Simulation summary

Q: What does r²SCAN+rVV10 give for La6Bi2Sb3Se (C2/m)?
A: The volume is 34 Å³/atom.

Experimentally, Ba2CaWO6 (I4/m) has a volume of 14.76 Å³/atom (diffraction).
Task: estimate the r²SCAN+rVV10+SOC result for double perovskite Ba2CaWO6 (Fm-3m).
Answer: volume 15 Å³/atom

Task: estimate the DFT (PBEsol) result for Mg2PbSnSe4 (Pmm2).
Answer: volume 24 Å³/atom

Q: What does r2SCAN meta-GGA give for Fe2AlGe (P4/mmm)?
A: The volume is 12 Å³/atom.